Computed values

DFT-r2SCAN predicts that intermetallic MoAl (Fd-3m, cubic) has a distance to the convex hull of 82 meV per atom, an atomisation energy per atom of 4.85 eV atom⁻¹, a total DOS at the Fermi energy of 0.23 per eV per atom, an unrenormalised electronic heat capacity coefficient of 1.10 mJ/(mol K²) and a volumetric mass density of 6.86 g/cc.
DFT-r2SCAN predicts that Eu$_{2}$O$_{2}$S (P-3m1, trigonal) has a distance to the convex hull of 0.0 meV per atom, an atomisation energy per atom of 5.44 eV atom⁻¹, a total DOS at the Fermi energy of 0.55 per eV per atom, an unrenormalised electronic heat capacity coefficient of 6.45 mJ/(mol K²) and a volumetric mass density of 6.95 g/cc. Measurements on it find a density of 7.04 g/cm³ (hexagonal).
DFT-r2SCAN predicts that Sr$_{2}$Ir$_{4}$SbAs$_{3}$ (P-4m2, tetragonal) has a distance to the convex hull of 108 meV per atom, an atomisation energy per atom of 4.91 eV atom⁻¹, a total DOS at the Fermi energy of 0.42 per eV per atom, an unrenormalised electronic heat capacity coefficient of 10.0 mJ/(mol K²), a volumetric mass density of 10.98 g/cc and a formation energy per atom including spin-orbit coupling of -0.575 eV atom⁻¹.
DFT-r2SCAN gives intermetallic CuAgAuZn$_{3}$ (P2$_{1}$/m, monoclinic) a distance to the convex hull of 109 meV per atom, an atomisation energy per atom of 2.47 eV atom⁻¹, a total DOS at the Fermi energy of 0.26 per eV per atom, an unrenormalised electronic heat capacity coefficient of 3.72 mJ/(mol K²), a volumetric mass density of 10.48 g/cc and a formation energy per atom including spin-orbit coupling of -0.043 eV atom⁻¹.
DFT-r2SCAN predicts that intermetallic Sr$_{6}$CaMg (I4/mmm, tetragonal) has a distance to the convex hull of 52 meV per atom, an atomisation energy per atom of 1.80 eV atom⁻¹, a total DOS at the Fermi energy of 0.91 per eV per atom, an unrenormalised electronic heat capacity coefficient of 17.12 mJ/(mol K²) and a volumetric mass density of 2.45 g/cc.
DFT-r2SCAN predicts that the uranium nickel silicide UNi$_{5}$Si$_{3}$ (Pnma, orthorhombic) has a distance to the convex hull of 0.0 meV per atom, an atomisation energy per atom of 5.34 eV atom⁻¹, a total DOS at the Fermi energy of 0.67 per eV per atom, an unrenormalised electronic heat capacity coefficient of 14.31 mJ/(mol K²), a volumetric mass density of 8.79 g/cc and a formation energy per atom including spin-orbit coupling of -0.603 eV atom⁻¹.
DFT-r2SCAN gives VCr3 (Fm-3m) a distance to the convex hull of 37 meV per atom, an atomisation energy per atom of 3.75 eV atom⁻¹, a total DOS at the Fermi energy of 0.61 per eV per atom, an unrenormalised electronic heat capacity coefficient of 5.72 mJ/(mol K²) and a volumetric mass density of 6.70 g/cc.
DFT-r2SCAN predicts that the strontium nickel iridium boride SrNiIrB$_{2}$ (I-4m2, tetragonal) has a distance to the convex hull of 83 meV per atom, an atomisation energy per atom of 5.67 eV atom⁻¹, a total DOS at the Fermi energy of 0.33 per eV per atom, an unrenormalised electronic heat capacity coefficient of 3.90 mJ/(mol K²), a volumetric mass density of 8.02 g/cc and a formation energy per atom including spin-orbit coupling of -0.472 eV atom⁻¹.
DFT-r2SCAN predicts that Au3SnBi (P21/c) has a distance to the convex hull of 58 meV per atom, an atomisation energy per atom of 3.16 eV atom⁻¹, a total DOS at the Fermi energy of 0.37 per eV per atom, an unrenormalised electronic heat capacity coefficient of 4.40 mJ/(mol K²), a volumetric mass density of 13.28 g/cc and a formation energy per atom including spin-orbit coupling of 0.024 eV atom⁻¹.
DFT-r2SCAN gives the scandium nickel carbide ScNi$_{3}$C (Pm-3m, cubic) a distance to the convex hull of 89 meV per atom, an atomisation energy per atom of 5.36 eV atom⁻¹, a total DOS at the Fermi energy of 0.64 per eV per atom, an unrenormalised electronic heat capacity coefficient of 7.55 mJ/(mol K²) and a volumetric mass density of 6.83 g/cc.
DFT-r2SCAN predicts that RbKAgF4 (Cmcm) has a distance to the convex hull of 30 meV per atom, an atomisation energy per atom of 3.42 eV atom⁻¹, a total DOS at the Fermi energy of 0.10 per eV per atom, an unrenormalised electronic heat capacity coefficient of 1.68 mJ/(mol K²) and a volumetric mass density of 3.98 g/cc.
DFT-r2SCAN predicts that CrFeIr6 (P-6m2) has a distance to the convex hull of 43 meV per atom, an atomisation energy per atom of 6.50 eV atom⁻¹, a total DOS at the Fermi energy of 0.81 per eV per atom, an unrenormalised electronic heat capacity coefficient of 15.28 mJ/(mol K²), a volumetric mass density of 19.08 g/cc and a formation energy per atom including spin-orbit coupling of -0.141 eV atom⁻¹.
DFT-r2SCAN predicts that the palladium gold antimonide Pd$_{3}$Au$_{2}$Sb$_{2}$ (C2/m, monoclinic) has a distance to the convex hull of 84 meV per atom, an atomisation energy per atom of 3.69 eV atom⁻¹, a total DOS at the Fermi energy of 0.23 per eV per atom, an unrenormalised electronic heat capacity coefficient of 3.85 mJ/(mol K²), a volumetric mass density of 12.46 g/cc and a formation energy per atom including spin-orbit coupling of -0.218 eV atom⁻¹.
DFT-r2SCAN predicts that the lanthanum magnesium gold germanide LaMg$_{2}$AuGe (I4mm, tetragonal) has a distance to the convex hull of 0.0 meV per atom, an atomisation energy per atom of 3.66 eV atom⁻¹, a total DOS at the Fermi energy of 0.30 per eV per atom, an unrenormalised electronic heat capacity coefficient of 3.55 mJ/(mol K²), a volumetric mass density of 6.69 g/cc and a formation energy per atom including spin-orbit coupling of -0.740 eV atom⁻¹.
r2SCAN+rVV10 gives Bi2InSe4 (R-3m) a distance to the convex hull of 65 meV per atom, an atomisation energy per atom of 3.09 eV atom⁻¹, a total DOS at the Fermi energy of 0.85 per eV per atom, an unrenormalised electronic heat capacity coefficient of 14.00 mJ/(mol K²), a volumetric mass density of 7.27 g/cc and a formation energy per atom including spin-orbit coupling of -0.385 eV atom⁻¹.
r2SCAN+rVV10 gives Ba2RhCu (P63/mmc) a distance to the convex hull of 0.0 meV per atom, an atomisation energy per atom of 3.77 eV atom⁻¹, a total DOS at the Fermi energy of 0.31 per eV per atom, an unrenormalised electronic heat capacity coefficient of 2.88 mJ/(mol K²) and a volumetric mass density of 5.32 g/cc.
r2SCAN+rVV10 gives the yttrium magnesium telluride Y$_{4}$MgTe$_{5}$ (I4/m, tetragonal) a distance to the convex hull of 90 meV per atom, an atomisation energy per atom of 4.59 eV atom⁻¹, a total DOS at the Fermi energy of 0.49 per eV per atom, an unrenormalised electronic heat capacity coefficient of 11.5 mJ/(mol K²), a volumetric mass density of 5.94 g/cc and a formation energy per atom including spin-orbit coupling of -1.405 eV atom⁻¹.
DFT-r2SCAN predicts that the protactinium ruthenium boride PaRuB$_{4}$ (Cmmm, orthorhombic) has a distance to the convex hull of 0.0 meV per atom, an atomisation energy per atom of 6.90 eV atom⁻¹, a total DOS at the Fermi energy of 0.40 per eV per atom, an unrenormalised electronic heat capacity coefficient of 5.70 mJ/(mol K²), a volumetric mass density of 10.03 g/cc and a formation energy per atom including spin-orbit coupling of -0.671 eV atom⁻¹.
DFT-r2SCAN gives Cu$_{3}$Se$_{2}$S (Cc, monoclinic) a distance to the convex hull of 19 meV per atom, an atomisation energy per atom of 3.50 eV atom⁻¹, a total DOS at the Fermi energy of 0.81 per eV per atom, an unrenormalised electronic heat capacity coefficient of 11.52 mJ/(mol K²) and a volumetric mass density of 5.51 g/cc.
DFT-r2SCAN gives Fe6CoIr5 (Immm) a distance to the convex hull of 48 meV per atom, an atomisation energy per atom of 5.85 eV atom⁻¹, a total DOS at the Fermi energy of 0.78 per eV per atom, an unrenormalised electronic heat capacity coefficient of 22.1 mJ/(mol K²), a volumetric mass density of 14.1 g/cc and a formation energy per atom including spin-orbit coupling of -0.149 eV atom⁻¹.
DFT-r2SCAN gives W$_{3}$Al$_{2}$GeSi$_{3}$ (C2, monoclinic) a distance to the convex hull of 34 meV per atom, an atomisation energy per atom of 5.63 eV atom⁻¹, a total DOS at the Fermi energy of 0.40 per eV per atom, an unrenormalised electronic heat capacity coefficient of 8.55 mJ/(mol K²), a volumetric mass density of 9.93 g/cc and a formation energy per atom including spin-orbit coupling of -0.167 eV atom⁻¹.
DFT-r2SCAN predicts that the strontium copper fluoride Sr$_{2}$CuF$_{8}$ (C2/m, monoclinic) has a distance to the convex hull of 70 meV per atom, an atomisation energy per atom of 4.17 eV atom⁻¹, a total DOS at the Fermi energy of 0.10 per eV per atom, an unrenormalised electronic heat capacity coefficient of 2.6 mJ/(mol K²) and a volumetric mass density of 4.65 g/cc.
DFT-r2SCAN predicts that intermetallic HfGa$_{3}$ (Pm-3m, cubic) has a distance to the convex hull of 43 meV per atom, an atomisation energy per atom of 4.09 eV atom⁻¹, a total DOS at the Fermi energy of 0.33 per eV per atom, an unrenormalised electronic heat capacity coefficient of 3.12 mJ/(mol K²), a volumetric mass density of 9.58 g/cc and a formation energy per atom including spin-orbit coupling of -0.367 eV atom⁻¹. Experiment gives HfGa3 (I4/mmm) a formation enthalpy of -169.6 kJ/mol (298 K, direct synthesis calorimetry).
DFT-r2SCAN gives the cerium palladium silicide Ce$_{3}$Pd$_{5}$Si (Imma, orthorhombic) a distance to the convex hull of 0.0 meV per atom, an atomisation energy per atom of 4.99 eV atom⁻¹, a total DOS at the Fermi energy of 0.74 per eV per atom, an unrenormalised electronic heat capacity coefficient of 15.75 mJ/(mol K²) and a volumetric mass density of 8.90 g/cc.